First-principles data

Task: estimate the r²SCAN+rVV10 result for GeSb2Te4 (R3m) (remark: without LO-TO splitting).
Answer: top optical phonon 183 cm⁻¹
Experimentally, GeSb2Te4 (alloy, R-3m) has a highest zone-centre phonon of 172.5 cm⁻¹ (film, Raman scattering at 633 nm).

Task: estimate the r²SCAN+rVV10 result for RuIrBi6 (C2/m).
Answer: nearest neighbours (Ru–Bi) 2.69 Å and nearest neighbours (Ir–Bi) 2.71 Å